Task: estimate the r2SCAN result for orthorhombic Sc$_{2}$CoNi$_{2}$Si$_{5}$ (Ibam, orthorhombic).
Answer: formation energy -0.72 eV per atom

Task: estimate the PBEsol result for hexagonal calcium magnesium silicide (P6$_{3}$/mmc, hexagonal).
Answer: formation energy -0.39 eV per atom

Q: What does r2SCAN give for orthorhombic ordered Hf$_{0.5}$Zr$_{0.25}$Ti$_{0.25}$O$_{2}$ (Pmm2, orthorhombic) (remark: doubtful: it includes the strain energy of another functional's geometry)?
A: The formation energy is -3.57 eV per atom.

Q: What does r2SCAN+rVV10 give for monoclinic CuPdTi$_{2}$Se$_{4}$ (C2/m, monoclinic)?
A: The formation energy is -0.87 eV per atom.

Task: estimate the PBEsol result for trigonal RhPdPbSb (P3m1, trigonal).
Answer: formation energy -0.31 eV per atom

Task: estimate the r2SCAN result for tetragonal MoMnSn$_{4}$ (I422, tetragonal).
Answer: formation energy 0.04 eV per atom

Q: What does r2SCAN+D4 give for Nb2O4(TeO3) (P212121)?
A: The formation energy is -2.33 eV per atom.

Task: estimate the r2SCAN result for hexagonal LiAuGe (P6$_{3}$/mmc, hexagonal).
Answer: formation energy -0.35 eV per atom

Q: What does r2SCAN give for hexagonal K2SiF6 (P63mc)?
A: The formation energy is -3.42 eV per atom.
As measured, K2SiF6 (Fm-3m) has a formation enthalpy of -2956 kJ/mol (298.15 K, National Bureau of Standards evaluated thermochemical data).

Q: What does r2SCAN+rVV10 give for monoclinic SiICl (P2$_{1}$/m, monoclinic)?
A: The formation energy is -0.74 eV per atom.

Task: estimate the r2SCAN result for rhombohedral ZrSiC$_{2}$ (R3m, rhombohedral).
Answer: formation energy -0.11 eV per atom

Q: What does r2SCAN+rVV10 give for (H3O)Li2(HF)2(HF2)F2 (P21/c)?
A: The formation energy is -2.00 eV per atom.